Computed values

r2SCAN meta-GGA predicts that γ-magnesium orthogermanate has a volume of 10.0 Å3/atom. Measurements on it find a volume of 10.01 Å³/atom (diffraction).